compound; symmetry; case; theory; remark; result; measured
Al2 Ba1 O7 Sb2; R32, no. 155; at 300 K; r²SCAN; -; "median free path (heat carriers) 16 nm; median speed (heat carriers) 2.1 km/s; median lifetime (heat carriers) 7.5 ps"; -
Na2Ga2GeO6; C2/m; Ga on Na's site; HSE06; further charges may be stable; "transition level above valence band (+2/0) 3.40 eV; transition level below conduction band (+2/0) 1.75 eV"; -
Ba2 Se5 Te2; Imma, no. 74; -; r²SCAN+rVV10; -; resistivity times mean free path along worst axis 54.5 ×10⁻¹⁶ Ω m²; -
cubic strontium titanate (100) with a tetragonal ditungsten boride (001) overlayer; -; -; r²SCAN+rVV10; -; "shortest distance across 2.02 Å; interface dipole 0.531 eV"; -
Mo5Al2; R-3m; -; PBEsol; -; volume 15.2 Å³/atom; -
nine-layer rhombohedral barium ruthenium trioxide; -; +0.8% uniaxial strain along [0001]; PBEsol; without LO-TO splitting; highest zone-center phonon 660 cm-1; unstrained BaRuO3 (9-layer polytype, R-3m): highest zone-centre phonon 625 cm⁻¹ (single crystal, 300 K, Raman scattering)
Cu2SnS3; Imm2; at 3 GPa; r²SCAN; -; volume 19.3 Å³/atom; Cu2SnS3 (Cc) at ambient pressure: volume 20.11 Å³/atom (diffraction)
Na2CaGeCl6; R3; -2.25% biaxial strain in the (0001) plane, other dimensions held; PBEsol; -; "lowest optical phonon at the zone centre (negative if imaginary) 73.26 cm⁻¹; mean electronic relative permittivity 3.405; long-wavelength refractive index (mean over directions) 1.845; birefringence (extraordinary less ordinary index) 0.014"; -
Fe2 Si1 Ti1(111) slab; Fm-3m, no. 225; Fe termination above Si, from the bulk band edges; r²SCAN; -; surface electron affinity 3.19 eV; -
Ag1 B1 Mg1; P-3m1, no. 164; -; r²SCAN; -; "shear modulus 56 GPa; Young's modulus 141 GPa"; -
Rh1 Te5 Y6; C2/m, no. 12; -; r²SCAN+rVV10; -; net spin moment (with spin-orbit coupling) 0.43 μB per formula unit; -
Ni1 O6 Se2; P21/c, no. 14; -; r²SCAN+U; -; "energy above hull 117 meV/atom; density 4.43 g/cm³"; -
Al1 Ga7 Se7 Te1; P3m1, no. 156; +0.5% uniaxial strain along [1-100]; rev-vdW-DF2; -; "energy relative to the unstrained cell 0.132 meV/atom; uniaxial stress, positive in tension 0.391 GPa"; -
Co1 Na1 O6 W1 Y1; P21, no. 4; -; r²SCAN+U; -; "mean Bader charge (Na) 0.89 e; mean Bader charge (Y) 2.26 e; mean Bader charge (Co) 1.44 e; mean Bader charge (W) 3.16 e; mean Bader charge (O) -1.29 e"; -
ordered In0.5Ga0.5N; Cm, no. 8; point defect Ge_In (site 2 of 4), 1 in 8; r²SCAN; -; substitution energy 0.69 eV; -
Ag5 Au3; P4/mmm, no. 123; on the lattice of Ag5Cu3; r²SCAN; -; density of states within about 0.2 eV of the Fermi level 0.253 states/eV per atom; -
Fe1 K1 O8 Tc2; C2/m, no. 12; -; r²SCAN+U; -; "unscreened plasma energy of free electrons 1.21 eV; least unscreened plasma energy over polarisations 0.40 eV; lowest plasmon 0.75 eV; width of clear window above plasmon 0.21 eV; sunlight absorbed by an opaque piece 84 %; daylight through a 10 nm film 95 %"; -
C7H5ClO2Ru; P21/c, no. 14; -; r²SCAN+rVV10; -; "quadrupole coupling size (Cl) 41.4 MHz; highest NQR line (Cl) 20.7 MHz"; -
Ca1 Pt2 Sc1 Ti1; I-4m2, no. 119; -; PBEsol; without LO-TO splitting; highest zone-center phonon 293 cm-1; -
Pt1 Se2 Zr6; P-62m, no. 189; -; r²SCAN; -; "nearest neighbours (Zr–Pt) 2.68 Å; nearest neighbours (Zr–Se) 2.84 Å"; -
Ca2 In1 O6 Sb1; P21/c, no. 14; -; r²SCAN shifted to the HSE06 gap; -; "refractive index at 589 nm (nearly perpendicular to the ab plane) 1.94; refractive index at 589 nm (along b) 1.95; refractive index at 589 nm (at 8° from a) 1.96"; -
Ga2 La2 Pt1; C2/m, no. 12; -; r²SCAN; -; "absorption of a small sphere in water (400 to 700 nm) 23 μm²/μm³; absorption of a small sphere in water (700 to 1350 nm) 5.8 μm²/μm³"; -
cubic nickel oxide (100)/monoclinic gallium oxide (100) heterojunction; -; -; r²SCAN+rVV10 with HSE06 band edges; -; "valence offset (film less substrate) 1.66 eV; conduction offset (film less substrate) 2.12 eV"; -
hexagonal lanthanum(III) oxide; -; -; revPBE; -; "elastic constant C33 124 GPa; elastic constant C44 51.2 GPa; elastic constant C66 37.5 GPa"; -